DFT results

## Mg2CdGeS4 [Cm]
r2SCAN meta-GGA results
remark: doubtful: so small a gap may close between the k-points
theoretical bandgap energy: 0.02 eV

## Cs2UO2Cl4 [C2/m]
HSE06 hybrid DFT results
theoretical bandgap energy: 4.17 eV

## TlOCl [Pmmn]
evGW@r²SCAN results
theoretical bandgap energy: 1.92 eV

## Sn3NO4F3 [R3], under an applied pressure of 10 GPa
HISS results
theoretical bandgap energy: 1.85 eV

## CsPaTe2Cl [P21/m]
HSE06 hybrid DFT results
theoretical bandgap energy: 2.25 eV

## K4P4O8N4H4·4H2O [P21/c]
HSE06 hybrid DFT results
theoretical bandgap energy: 6.00 eV

## Cs2TiCl6 [Fm-3m]
HSE06 hybrid DFT results
theoretical bandgap energy: 3.57 eV
experiment: Cs2TiCl6 (Fm-3m): optical gap 2.54 eV (film, optical absorption onset)

## BaCaSb [P4/nmm], (100) surface, 9.9 Å film
vdW-DF3-opt1 results
theoretical bandgap energy: 0.00 eV

## Hf2ZrS4Se2 [Cm]
r²SCAN+D3(BJ) results
theoretical bandgap energy: 1.11 eV

## Sn3ZrSe8 [P-3m1]
r2SCAN meta-GGA results
theoretical bandgap energy: 0.74 eV

## BaSr2SiO [P4/mmm]
HSE06 hybrid DFT results
theoretical bandgap energy: 0.00 eV

## Mg2CdZn2S5 [I-4m2]
HSE06 hybrid DFT results
theoretical bandgap energy: 3.38 eV

## IrCuAl4 [C2/m]
DFT (PBEsol) results
theoretical bandgap energy: 0.00 eV

## RbHIBr [Pm]
r²SCAN+rVV10 results
theoretical bandgap energy: 4.35 eV

## FrEuSiS4 [P212121]
r²SCAN+rVV10 results
theoretical bandgap energy: 0.14 eV

## RuSiO4 [P21]
r2SCAN meta-GGA results
theoretical bandgap energy: 0.00 eV